The atomic electron affinity of dysprosium is 1.5 kJ/mol. What is the atomic electron affinity of ytterbium? It is zero or negative, since the atom doesn't bind an extra electron. Lutetium's atomic electron affinity is 23 kJ/mol. Hafnium's atomic electron affinity is 17 kJ/mol.